compound	symmetry	case	theory	remark	result	experiment
zinc-blende GaAs	F-43m	-	PBEsol	-	lattice constant a 5.661 Å; density 5.296 g/cm³; mean distance to the nearest neighbour 2.451 Å; shortest distance from Ga to its first shell of neighbours 2.451 Å; longest distance from Ga to its first shell of neighbours 2.451 Å	a = 5.65 Å (zincblende, 298 K), density = 5.34 g/cm³ (single crystal)
tetragonal B2AsN	P-4m2	-	rSCAN	-	formation energy 0.03 eV per atom	-
cubic TiRhSb	F-43m	same cell size and shape as TiCoSb	PBEsol	-	theoretical band gap 0.84 eV	-
YP12I3	Cmc21	-	r2SCAN+rVV10	-	net magnetic moment 0.00 μB per atom	-
MgHgSe2	P3m1	-	PW91	-	theoretical smallest direct gap 0.289 eV	-
orthorhombic BaSr3Co4O12	Pmm2	-	r2SCAN+U	-	density 5.61 g/cm³; energy above competing phases 18 meV/atom	-
rhombohedral PbZr(BO3)2	R-3	-	r2SCAN	-	net magnetic moment 0.00 μB per atom	-
TlBiSe2	R-3m	-	r2SCAN+rVV10	-	static dielectric constant 84.8	-
hexagonal WTiC2	P-6m2	-	PBE	-	density of states within about 0.2 eV of the Fermi level 0.682 states/eV per atom; mean Fermi velocity 2.562 10⁵ m/s	-
diamond cubic Si	Fd-3m	-	PBEsol	-	shear modulus (Hill average) 61.61 GPa; Young's modulus (Hill average) 151.7 GPa; elastic constant C11 156.7 GPa; elastic constant C12 62.39 GPa; elastic constant C44 73.69 GPa	shear modulus = 66.5 GPa, Young's modulus = 179 GPa, C11 = 166 GPa (single crystal, 300 K), C12 = 63.9 GPa (cubic, single crystal, 298 K), C44 = 79 GPa (A4 (diamond), single crystal)
monoclinic BiSb3Se3Te3	Cm	nanosheet, thickness of 2 layers	PET-OMat-S+D3(BJ) (machine-learned potential)	-	cleavage energy 0.40 J/m²	-
BP:Be ([Be] = 10^19.8 cm⁻³, growth temperature 1100 °C, anion share 0.25)	-	-	HSE06 (33% exact exchange in cubic BN) defect energies in mass action	in holes, at the solubility limit	log10 of the doping limit per cm³ 18.85	-
monoclinic AgHgAuS2	C2/c	-	r2SCAN	-	density 7.89 g/cm³; energy above competing phases -8 meV/atom; cohesive energy 2.72 eV/atom	-
rhombohedral TiCrH4	R-3m	without spin polarization	r2SCAN	-	volume 6.3 Å³ per atom	-
tetragonal K2PdBr4	P4/mmm	-	r2SCAN+rVV10	-	lowest optical vibration at Γ 54 cm⁻¹; highest vibration at Γ, with the longitudinal shift 255 cm⁻¹	-
CdZn2S2Se	I-4m2	-1% uniaxial strain along [100]	PBEsol	doubtful	static dielectric constant 9.9	-
trigonal Ca2Cd2N	P-3m1	-	PBE	-	net magnetic moment 0.00 μB per atom	-
orthorhombic BaMgSi	Cmc2_1	-	r2SCAN	-	formation energy -0.38 eV per atom	-
cubic TiPdGe	F-43m	-	PET-OMat-S+D3(BJ) (machine-learned potential)	without LO-TO splitting	highest zone-center phonon frequency 257 cm⁻¹	-
orthorhombic Na2CoS2	Ibam	-	HSE06	-	theoretical band gap 3.34 eV	-
cubic LaAlO3	Pm-3m	+2.25% shear strain between [001] and [110]	PBEsol	doubtful	hole mass (harmonic mean over directions) 0.904 m_e	-
monoclinic Sb2AsSe2	C2/m	-	r2SCAN+rVV10	-	net magnetic moment 0.00 μB per atom	-
tetragonal IrO2	P4_2/mnm	+2.4% (001) biaxial strain	PBE	-	density of states within about 0.2 eV of the Fermi level 0.510 states/eV per atom	-
trigonal Zr2BBr2	P-3m1	-	PBE	-	volume 23.6 Å³ per atom	-